First-principles data

Q: What does r²SCAN+U ΔSCF, scaled to measurement give for monoclinic Li₂Sr₃CaY₂Mg₁₀N₁₂ [C2/m, no. 12]?
A: The estimated energy of Ce³⁺'s lowest 4f-5d absorption is 1.64 eV.

Task: estimate the PBEsol ΔSCF, scaled to measurement result for triclinic Ca₁₀Ac₅P₄NI₂₀ [P1, no. 1] (site: Ac5).
Answer: estimated energy of Ce³⁺'s lowest 4f-5d absorption 2.70 eV